With GGA-PBEsol, we obtain for Ru2PtGa3 [P4/mmm] an E_f of -0.43 eV/atom.
Calculations on ordered MgS0.5Se0.5 [P-4m2] with TM yield an E_f of -0.97 eV/atom.
With r²SCAN, we obtain for HfTiPd [P4/mmm] an E_f of -0.47 eV/atom.
Calculations on Ga2NbO5 [P-1] with r²SCAN yield an E_f of -2.30 eV/atom.
Calculations on a random alloy of SrMo0.5Fe0.5O3 [Pm-3m] with r2SCAN+U yield an E_f of -2.55 eV/atom.
Calculations on A15 Nb3Ir with r²SCAN yield an E_f of -0.49 eV/atom.
Calculations on K4CaBr6 [R-3c] with r2SCAN+rVV10 yield an E_f of -2.07 eV/atom.
With r²SCAN, we obtain for VCoNiZn [F-43m] an E_f of -0.18 eV/atom.
With r²SCAN, we obtain for Y2CdGa3Ge [Cmcm] an E_f of -0.60 eV/atom.
With MACE-MPA-0 (machine-learned potential), we obtain for MoWTiHf2N5 [Imm2] an E_f of -1.14 eV/atom.
With r²SCAN, we obtain for AgGa [P-6m2] an E_f of 0.04 eV/atom.
Calculations on γ-CuI with vdW-DF-cx yield an E_f of -0.09 eV/atom. When it is measured, the formation enthalpy is -67.78 kJ/mol, or -0.3512 eV/atom (298 K).
Calculations on MnFe5 [Amm2] with r²SCAN yield an E_f of 0.15 eV/atom.
Calculations on Ca2Ir3CuSi4 [P-4m2] with r²SCAN yield an E_f of -0.79 eV/atom.
With r2SCAN+rVV10, we obtain for C36H30O6 [P-1] an E_f of -0.11 eV/atom.
With r²SCAN, we obtain for Ge4SO7 [R3] (remark: doubtful: it includes the strain energy of another functional's geometry) an E_f of -1.22 eV/atom.
Calculations on rutile RuO2 with r²SCAN yield an E_f of -1.19 eV/atom. When RuO2 (P42/mnm) is measured, the formation enthalpy is -72.8 kcal/mol (298 K).
Calculations on Cu3SbSe4 [I-42m] with r²SCAN yield an E_f of -0.23 eV/atom. Measurements on it find a formation enthalpy of -178 kJ/mol (at 298 K, by electromotive force measurements).
Calculations on CuSn5 [Cmmm] with r²SCAN yield an E_f of 0.27 eV/atom.
With r2SCAN+rVV10, we obtain for a random solid solution of Zn0.367Pb0.633Te [Fm-3m] (remark: The cell didn't keep the structure that is given, since its atoms moved up to 1.5 Å from their sites, so its values are those of a distorted form) an E_f of -0.38 eV/atom.
With PBE+D3, we obtain for CuSO4·5H2O [P-1] an E_f of -1.08 eV/atom. In the lab, it shows a formation enthalpy of -2279.6 kJ/mol for CuSO4(H2O)5, or -1.1251 eV/atom (chalcanthite, 298.15 K).
With GGA-PBEsol, we obtain for GaAlB2N4 [R3m] an E_f of -0.85 eV/atom.
Calculations on GaAl6P7 [R3m] with vdW-DF3-opt2 yield an E_f of -0.61 eV/atom.
With r²SCAN, we obtain for Ba2PdGa3Al4 [P-4m2] an E_f of -0.48 eV/atom.